DFT results

orthorhombic KF·2H2O (space group Pmc2_1, No. 26), F(O), site 2b at 0.5 0.21 0.6, in the growth that favours it most / r2SCAN+rVV10 with HSE06 band edges / E_form at the VBM (q = +1): -2.15 eV / E_form at the VBM (q = -1): 6.56 eV
KAcSnO4 (space group I4mm) / DFT (r2SCAN) / Sn 5s electron count per atom (filled states): 0.6 / barycentre of the filled part of the Sn 5s band referenced to the valence band edge E_v: -5.95 eV / Sn 5p electron count per atom (filled states): 0.9 / barycentre of the filled part of the Sn 5p band referenced to the valence band edge E_v: -3.33 eV / O 2p electron count per atom (filled states): 5.0 / barycentre of the filled part of the O 2p band referenced to the valence band edge E_v: -1.39 eV
orthorhombic UAgBa2S5 (space group Cmc2_1, No. 36) / r2SCAN+rVV10 / maximum integrated spin magnetization within an atomic sphere: 1.21 Bohr magnetons
film of bcc Ra(110) on monoclinic Cu2SnS3(010) / r2SCAN+rVV10 / minimum interfacial distance: 3.10 Å
C26H24Cl2N8NiO10S2 (space group P-1) / r2SCAN+rVV10 / average atomic basin volume of chlorine from Bader analysis: 5.4 Å^3
orthorhombic PtCoB (space group Fdd2, No. 43) / DFT (r2SCAN) / magnitude of the B quadrupole coupling constant: 0.213 MHz / highest nuclear quadrupole resonance frequency of boron: 0.115 MHz
monoclinic SrBaH3Br (space group C2/m, No. 12) / HISS+SOC / calculated minimum direct energy gap: 3.448 eV
cubic TaCrSr2O6 (1 1 0) surface (space group Fm-3m, No. 225), terminated by half a layer of O, with Sr2CrTaO2 beneath / r2SCAN+U / outward relaxation of surface O atoms relative to the slab center: -0.34 Å
NiPt3Ag2 (space group P-3m1) / DFT (r2SCAN) / 3d-projected local density of states at the Fermi level per eV per nickel atom: 0.76 / 5d-projected local density of states at the Fermi level per eV per platinum atom: 0.62 / 4d-projected local density of states at the Fermi level per eV per silver atom: 0.053
CrVO4-type titanium(III) orthophosphate / r2SCAN+U / pressure derivative of the highest mode frequency: 4.3 cm-1/GPa / mode Grüneisen parameter γ of the highest optical phonon: 0.37 / minimum mode Grüneisen parameter for frequencies at or above 50 cm-1: -0.12 / volumetric elastic modulus: 96 GPa [expt.: bulk modulus = 72 GPa (single crystal, room-temperature X-ray diffraction under pressure)]
Cu2Al9 (space group P21/c) / hybrid DFT (HSE06) (remark: doubtful: it includes the strain energy of another functional's geometry) / heat of formation: 0.0 eV per atom
tetragonal Pt5LaP (space group P4/mmm, No. 123) / DFT-PBEsol / lowest zone-center optical phonon frequency (negative if imaginary): 58.96 cm-1
tetragonal SnMgCu2Te4 (space group I-4, No. 82), Mg(Cu), site 2c at 0 0.5 0.25, in the growth that favours it most / r2SCAN+rVV10 with HSE06 band edges / E_form at the VBM (q = +1): 0.03 eV / E_form at the VBM (q = 0): 0.72 eV
chalcopyrite zinc tin nitride / DFT (r2SCAN) / ρ_calc: 6.52 g/cc / decomposition energy (negative if stable): 7 meV atom⁻¹ / cohesive energy (E_coh): 3.63 eV per atom
orthorhombic YLaSe3 (space group Pmmn, No. 59) / r2SCAN+rVV10 (remark: has imaginary modes; without LO-TO splitting) / ω_max(Γ): 208 cm-1
orthorhombic Al2Sr3Ge2 (space group Immm, No. 71), p-type carriers / HSE06+SOC / S at carrier concentration 1e+18 cm⁻³ and T = 900 K: -6 μV/K / S at carrier concentration 1e+19 cm⁻³ and T = 900 K: -6 μV/K / S at carrier concentration 1e+21 cm⁻³ and T = 900 K: -10 μV/K
orthorhombic magnesium germanium nitride / AMSET without the carriers' screening of phonons (r2SCAN's bands fitted to HSE06's, with spin-orbit coupling) / AMSET-calculated electron mobility μ_e at 300 K: 634 cm2/V·s / n-type PF_max at 300 K calculated with AMSET: 4.5 μW/(cm K²) / S (AMSET, n_e = 10¹⁹ cm⁻³, T = 300 K): -118 μV/K / maximum n-type thermoelectric figure of merit at 300 K for an assumed κ_L: 0.13 / μ_e (AMSET, 300 K, second-best axis): 627 cm2/V·s / intrinsic electron–polar-phonon scattering rate at 300 K: 6.3 per ps
Ca2NH (space group Fd-3m), holes / HSE06+SOC / S at carrier concentration 1e+18 cm⁻³ and T = 900 K: 885 μV/K / S at carrier concentration 1e+19 cm⁻³ and T = 900 K: 686 μV/K / S at carrier concentration 1e+20 cm⁻³ and T = 900 K: 488 μV/K / S at carrier concentration 1e+21 cm⁻³ and T = 900 K: 292 μV/K
monoclinic Be2TlF5 (space group C2/c, No. 15), electron carriers / r2SCAN+SOC / (S²σ/τ)_max at T = 300 K: 4.0 ×10¹⁰ W/(m K² s) / (S²σ/τ)_max at T = 600 K: 10 ×10¹⁰ W/(m K² s)
monoclinic Zr4CS (space group C2/m, No. 12) / DFT (r2SCAN) / distance to the convex hull: 80 meV atom⁻¹ / cohesive energy (E_coh): 6.51 eV per atom / ρ_calc: 5.98 g/cc
orthorhombic Sn2CuCa (space group Immm, No. 71) / DFT (r2SCAN) / Cu–Sn nearest-neighbor distance: 2.57 Å / Ca–Sn nearest-neighbor distance: 3.15 Å
FeCo (space group Imma) / DFT (r2SCAN) / ε″ (interband, 0.5 eV): 20 / ε″ (interband, 0.75 eV): 16 / ε″ (interband, 1 eV): 16 / ε″ (interband, 1.25 eV): 13 / ε″ (interband, 1.5 eV): 13 / ε″ (interband, 2 eV): 15
monoclinic CoFe5MnGe (space group Cm, No. 8) / hybrid DFT (HSE06) / calculated band gap: 0.0 eV
PtPd (space group Pmmn) / PET-OMAD-S (machine-learned potential) (remark: without LO-TO splitting) / ω_max(Γ): 217 cm-1
orthorhombic MoMg3N4 (space group Pmn2_1, No. 31), Al(Mg), site 4b at 0.25 0.33 0.5 / r2SCAN with HSE06 band edges (remark: further charges may be stable) / full width at half maximum of the emission band at 300 K for hole capture at charge 0: 0.57 eV
orthorhombic Nb11Ta (space group Immm, No. 71) / DFT (r2SCAN) / N(E_F) including spin-orbit coupling: 1.35 per eV per atom / SOC-corrected cohesive energy: 6.45 eV per atom
monoclinic OsTi3Se8 (space group C2/m, No. 12) / r2SCAN+rVV10 / Os–Se nearest-neighbor distance: 2.52 Å / Ti–Se nearest-neighbor distance: 2.54 Å
film of L-Mg2NF(001) on tetragonal GeO2(100) / r2SCAN+rVV10 / work of separation: 0.80 J m-2 / minimum interfacial distance: 2.01 Å / interface dipole potential: -1.40 eV
monoclinic Sn4Mg (space group P2_1/c, No. 14), 119Sn Mössbauer effect / DFT (r2SCAN) / average Mössbauer isomer shift (IS) referenced to CaSnO3 or SnO2: 2.31 mm/s
orthorhombic Zn4CoMn (space group Immm, No. 71), on the lattice of MnRuZn4 / HSE12 / calculated band gap: 0.0 eV
orthorhombic Ga5Zn2Sc5 (space group Immm, No. 71) / DFT (r2SCAN) / reflectivity (450 nm): 53 % / reflectivity (550 nm): 54 % / reflectivity (633 nm): 57 % / reflectivity (650 nm): 57 %
tetragonal AgPd3Ca2Sb4 (space group P-4m2, No. 115) / DFT (r2SCAN) / Pd–Sb nearest-neighbor distance: 2.60 Å / Ag–Sb nearest-neighbor distance: 2.75 Å / Ca–Sb nearest-neighbor distance: 3.40 Å